According to r2SCAN meta-GGA, CoGaSn in F-43m has an elastic constant (C11) of 182 GPa, an elastic constant (C12) of 90.2 GPa and an elastic constant (C44) of 47.2 GPa.
According to r2SCAN with HSE06 band edges, a vacant Al site ($\mathrm{Va_{Al}}$) in ZnAlON in Pmc2$_{1}$ (in equilibrium with the phases into which the crystal would decompose) (remark: further charges may be stable) has a formation energy with Fermi level at valence band top (charge -3) of 11.93 eV.
According to vdW-DF-cx, cesium thulium zinc telluride (CsTmZnTe$_{3}$) in Cmcm (remark: 4f levels left out) has a computed band gap of 1.3 eV.
At the r2SCAN meta-GGA level, K4Be3O5 in C2/c shows an isochoric specific heat at 298 K of 0.831 J/(g K).
According to r2SCAN+rVV10, Pm$\bar{3}$m TaIr$_{3}$ (100) grown on I2$_{1}$3 Hg$_{3}$S$_{2}$Cl$_{2}$ (100) (remark: this method failed a lab check: work of separation) has a work of separation of 3.38 J/m².
According to r2SCAN meta-GGA, magnesium rhodium oxide (Mg$_{2}$Rh$_{3}$O$_{8}$) in C2/m has a shear modulus of 48.3 GPa, a Young's modulus of 129 GPa, a Poisson ratio of 0.34, a density of 5.51 g/cm³, a hydrostatic bulk modulus of 130 GPa and a universal anisotropy index of 1.1.
At the PET-OMAD-S (machine-learned potential) level, ordered Cd$_{0.5}$Hg$_{0.5}$S$_{0.875}$Se$_{0.125}$ in P3m1 (remark: without LO-TO splitting) shows a highest zone-center phonon of 287 cm-1.
At the r2SCAN meta-GGA level, Ba$_{2}$Zn$_{2}$SbAsF$_{2}$ in P4mm shows a gap slope with pressure of -4.2 meV/GPa, a computed gap slope with log volume of 0.21 eV, a computed least direct gap slope with log volume of 0.21 eV and a hydrostatic bulk modulus of 50.1 GPa.
At the HSE06 hybrid DFT level, CrVO4-type indium vanadate shows a computed band gap of 4.7 eV.
At the r2SCAN with HSE06's shift level, glassy Si$_{43}$Se$_{57}$ (remark: a learned potential made the glass) shows a refractive index at 1550 nm of 2.308.
According to r2SCAN+U, AlTi2VO6 in P1 has an isochoric specific heat at 298 K of 0.678 J/(g K).
At the HSE06 hybrid DFT level, Cl at the O position ($\mathrm{Cl_{O}}$) in zircon-type lutetium orthovanadate in I4$_{1}$/amd (remark: further charges may be stable) shows a transition level above valence band (+1/0) of 2.98 eV and a transition level below conduction band (+1/0) of 1.50 eV.
According to r2SCAN meta-GGA, hafnium titanium nitride (Hf$_{2}$TiN$_{2}$) in C2/m has a density of 11.04 g/cm³, an energy above competing phases of 28 meV/atom, a cohesive energy of 7.01 eV/atom and a states at Fermi level of 0.37 per eV per atom.
At the r2SCAN meta-GGA level, HfTiNi intermetallic in Cmcm shows a shear modulus of 43.4 GPa, a Young's modulus of 118 GPa, a Poisson ratio of 0.36, a density of 9.76 g/cm³, a hydrostatic bulk modulus of 142 GPa and a universal anisotropy index of 0.51.
At the r2SCAN shifted to the HSE06 gap level, IrNa₄SbO₆ in No. 5 shows a refractive index at 589 nm (perpendicular to the ab plane) of 1.88, a refractive index at 589 nm (along b) of 2.06 and a refractive index at 589 nm (along a) of 2.07.
According to r2SCAN meta-GGA, indium titanium nitride (InTi$_{3}$N$_{2}$) in P6$_{3}$/mmc has a formation energy of -1.5 eV/atom.
At the Boltzmann equation in r2SCAN level, GaV(BO3)2 in R-3 (temperature: 300) shows a mean width of the phonons, as a share of their frequency, at 300 K by the Boltzmann equation in r2SCAN of 0.87 % and a share of the lattice thermal conductivity that is tunnelling between modes at 300 K by the Boltzmann equation in r2SCAN of 1.62 %.
According to r2SCAN meta-GGA, LiNi2P2 in I4/mmm has a lattice constant a of 3.739 Å and a lattice constant c of 9.125 Å. Measurements on it find a = 3.764, c = 9.202 Å (diffraction).
According to r2SCAN meta-GGA, RuMo5Cu2 in P-6m2 (on the lattice of RuCo5Cu2) has a computed band gap of 0.0 eV.
According to r2SCAN with HSE06 band edges, AlLu on amorphous SiO2 (remark: a learned potential made the glass; doubtful) has a hole barrier of 5.802 eV.
At the r2SCAN meta-GGA level, Rb2CuCl4·2H2O in P42/mnm shows a magnetisation of 0.050 T.
At the r2SCAN+D3(BJ)-ATM level, ordered BeCd$_{0.5}$Zn$_{0.5}$O$_{2}$ in P3m1 (remark: doubtful) shows a static dielectric constant of 12.
According to r2SCAN+rVV10, the (100) surface of Cd4FeOSe4 in I-4 (13.6 Å film) has a work function of 5.1 eV.
According to r2SCAN meta-GGA, BaInGa intermetallic in P$\bar{6}$m2 has a plasma frequency of 3.02 eV, a rms Fermi velocity of 4.69 ×10⁵ m/s, a resistivity times mean free path of 28.4 ×10⁻¹⁶ Ω m², a lowest plasma frequency of 1.75 eV, a highest plasma frequency of 3.49 eV and a resistivity times mean free path along best axis of 22.1 ×10⁻¹⁶ Ω m².
At the r2SCAN+rVV10 and r2SCAN level, AgInTeS in Cc (remark: signs depend on the cell's orientation) shows a piezoelectric stress coefficient (e11) of -0.03 C/m², a piezoelectric stress coefficient (e12) of 0.07 C/m², a piezoelectric stress coefficient (e13) of 0.05 C/m², a piezoelectric stress coefficient (e15) of -0.23 C/m², a piezoelectric stress coefficient (e24) of 0.24 C/m² and a piezoelectric stress coefficient (e26) of 0.05 C/m².
At the r2SCAN meta-GGA level, calcium ruthenium hydride (Ca$_{2}$RuH$_{6}$) in Fm$\bar{3}$m shows a computed band gap of 2.8 eV.
At the r2SCAN+U level, magnesium titanium oxide (MgTi$_{2}$O$_{4}$) in P1 shows a computed band gap of 1.2 eV.
At the optB86b-vdW level, tantalum tungsten titanium carbide (Ta$_{3}$WTi$_{2}$C$_{6}$) in P$\bar{3}$m1 shows a density of states within about 0.4 eV of the Fermi level of 0.335 states/eV per atom.
According to r2SCAN+rVV10, P6$_{3}$/mmc Sm (0001) grown on I4/mmm MoSi$_{2}$ (001) has a work of separation of 3.70 J/m², a shortest distance across of 2.85 Å and a contact potential of -1.27 eV.
According to DFT (PBEsol), Cu$_{5}$Al intermetallic in P$\bar{6}$2m has a resistivity from phonons at 300 K (in the basal plane) of 3.852 μΩ cm, a resistivity from phonons at 300 K (along c) of 2.974 μΩ cm, an electron-phonon coupling constant λ of 0.195 and an electrons' mean free path at 300 K of 24.39 nm.
According to r2SCAN meta-GGA, La$_{3}$Pt$_{8}$Au intermetallic in R3m has a unscreened plasma energy of free electrons of 3.45 eV, a least unscreened plasma energy over polarisations of 3.40 eV, a sunlight absorbed by an opaque piece of 44 %, a daylight through a 10 nm film of 21 %, a width of hyperbolic range of 0.00 eV and a mean interband ε2 from 800 to 2500 nm of 33.
According to r2SCAN meta-GGA, Li2MgGeTe4 in I-4 (+1% biaxial strain in the (001) plane) has an energy relative to the unstrained cell of 0.464 meV/atom and a mean in-plane stress, positive in tension of 0.230 GPa.